* NiSi/Si(110), with Ge segregated at the interface: r2SCAN with HSE06 band edges (remark: this method failed its lab check) electron barrier 0.50 eV, hole barrier 0.62 eV
* Pd5In3 (Pbam, No. 55): r²SCAN ratio of the second-greatest to the greatest of the three principal plasma energies 0.93, share of sunlight that a flat surface absorbs 34 %, transmittance of daylight through a film 10 nm thick 32 %, plasmonic quality −ε1/ε2 at 633 nm 0.63, reflectance at 633 nm 65 %, contrast of the reflectance between polarisations at 633 nm 8 points
* Mg3Ru2Ga3 (P-62m): r²SCAN electrons outside the atoms per formula unit 0.39
* Zr6ZnBi2 (P-62m, No. 189): r²SCAN (remark: metallic, and in good metals electrons carry most of the heat) electronic thermal conductivity by Wiedemann Franz at 300 K 17 W/(m K), bulk over shear modulus 1.85, longitudinal sound speed 4.71 km/s, transverse sound speed 2.64 km/s, mean sound speed 2.94 km/s, Debye temperature 309 K, minimum lattice thermal conductivity 0.69 W/(m K)
* HgZn2In2Cl6 (P-1, No. 2): r2SCAN+rVV10 formation energy -1.11 eV per atom
* Y5AgTe4 (I4/m, No. 87): r2SCAN+rVV10 elastic constant (C16) -19.4 GPa
* EuLaZnIn (Imm2, No. 44): GGA-PBEsol lattice constant a 5.370 Å, lattice constant b 5.370 Å, lattice constant c 7.580 Å, density 7.157 g/cm³, mean distance to the nearest neighbour 3.286 Å, mean distance from Eu to its 8 nearest neighbours 3.286 Å
* NbSe2(0001) [P63/mmc] on a MnPS3(001) [C2/m] substrate: r2SCAN+rVV10 shortest distance across 3.72 Å, interface dipole 0.389 eV
* Cu2HfTe2Se (C2/m, No. 12): r²SCAN mean Bader charge (Cu) 0.18 e, mean Bader charge (Hf) 1.85 e, mean Bader charge (Te) -0.60 e, mean Bader charge (Se) -1.01 e
* amorphous As44Sb17Si9Se30: r2SCAN+rVV10 (remark: a learned potential made the glass; this method failed its lab check; its conductivities tend to be low) Allen-Feldman thermal conductivity (100 K) 0.135 W/(m K), Allen-Feldman thermal conductivity (150 K) 0.143 W/(m K), Allen-Feldman thermal conductivity (200 K) 0.146 W/(m K), Allen-Feldman thermal conductivity (250 K) 0.147 W/(m K), Allen-Feldman thermal conductivity (400 K) 0.149 W/(m K), Allen-Feldman thermal conductivity (500 K) 0.150 W/(m K)
* Ba2AgSn6 (P-3m1, No. 164): r²SCAN unscreened plasma energy of free electrons 4.32 eV, least unscreened plasma energy over polarisations 2.81 eV, lowest plasmon 11.28 eV, plasmonic quality −ε1/ε2 at 633 nm 0.19, sunlight absorbed by an opaque piece 36 %, daylight through a 10 nm film 23 %
* TiNi2Pt (Cmcm, No. 63): r²SCAN interband ε2 (0.5 eV) 28, interband ε2 (0.75 eV) 31, interband ε2 (1 eV) 41, interband ε2 (1.25 eV) 54, interband ε2 (1.5 eV) 47, interband ε2 (2 eV) 47
* NpFe4Al8 (I4/mmm, No. 139): r²SCAN site moments (Np) 3.45 μB
* C9H6FNO2 (P21/c, No. 14): r2SCAN+rVV10 formation energy -0.36 eV per atom
* K2InPuO6 (Fm-3m, No. 225): r2SCAN+U magnetic moment 0.00 μB per atom
* MgCo2P (Pnma, No. 62): r²SCAN field gradient Vzz (Mg) 0.67 ×10²¹ V/m², field gradient's asymmetry (Mg) 0.06, quadrupole coupling size (Mg) 3.25 MHz, highest NQR line (Mg) 0.973 MHz, field gradient Vzz (Co) -6.09 ×10²¹ V/m², field gradient's asymmetry (Co) 0.46
* beta-silicon carbide: r2SCANh theoretical least direct gap 5.73 eV, density 3.24 g/cm³, energy above competing phases -316 meV/atom; vs lab value: smallest direct gap = 6.0 eV (cubic, 300 K), density = 3.2 g/cm³ (cubic, 298 K)
* Li3Mn4Fe2O12 (P-1, No. 2): r²SCAN shear modulus 69 GPa, Young's modulus 178 GPa
* LaVP2 (Cm): r2SCAN+rVV10 largest atomic moment 1.66 μB, magnetisation 0.01 T, size of the spin polarisation at Fermi level 12 %, lead of parallel spins over the best other order -82 meV per magnetic atom
* Ba4Nb2WO12 (R3m): r2SCAN + SOC valence spin splitting 0.00 meV, conduction spin splitting 0.00 meV
* α-beryllium oxide, uniaxially strained by +2% along [1-100]: evGW0@r2SCAN theoretical smallest direct gap 11.02 eV; vs lab value: unstrained BeO (wurtzite, P63mc): band gap = 10.6 eV
* Ag2Ga2S3Te (C2, No. 5), +1.5% equibiaxial strain in (010): GGA-PBEsol energy relative to the unstrained cell 1.998 meV/atom, mean in-plane stress, positive in tension 0.926 GPa
* Ba2Cu3P4 (Ibam): r²SCAN electrons per atom (filled shells, Ba 5p) 6.0, band centre from the Fermi level (filled shells, Ba 5p) -13.33 eV, electrons per atom (filled shells, Cu 3d) 9.7, band centre from the Fermi level (filled shells, Cu 3d) -3.20 eV, electrons per atom (filled shells, P 3p) 4.2, band centre from the Fermi level (filled shells, P 3p) -3.52 eV
* LuO(NO3) (Aem2, No. 39): r2SCAN+rVV10 hole mass (along b) 0.80 m_e, hole mass (along c) 11 m_e, hole mass (along a) 13 m_e
* KScO2 (R-3m, No. 166), oxygen interstitial: r2SCAN with HSE06 band edges (remark: further charges may be stable) emission width at 300 K (hole capture at charge -2) 0.72 eV
* FeCm2SbO7 (Imma): r2SCAN+U shifted to the HSE06 gap refractive index at long wavelengths 2.11, electronic permittivity 4.47, refractive index at 589 nm 2.17, birefringence at long wavelengths 0.059, birefringence at 589 nm 0.074, Abbe number 25
* Y2Pt3AuGe4 (P-4m2, No. 115): r²SCAN interband ε2 (3 eV) 12, interband ε2 (5 eV) 7.6
* perovskite YGaO3 (Pnma), at 300 K: r²SCAN lattice thermal conductivity (a) 6.7 W/(m K), lattice thermal conductivity (b) 7.5 W/(m K), lattice thermal conductivity (c) 7.5 W/(m K)
* C5H6N3NaO7 (P21/m, No. 11), (100) facet, terminated by 2 H over H2O4: r2SCAN+rVV10 outer atoms move out from slab middle (H) 0.49 Å
* BaCdIn3 (I-4m2): r²SCAN density of states within about 0.2 eV of the Fermi level 0.310 states/eV per atom
* Ca2CoFe2N3 (C2/c): r²SCAN volume 13.6 Å³ per atom
* MnP-type platinum monogermanide (Pnma, No. 62): r²SCAN states at Fermi level with spin-orbit coupling 0.25 per eV per atom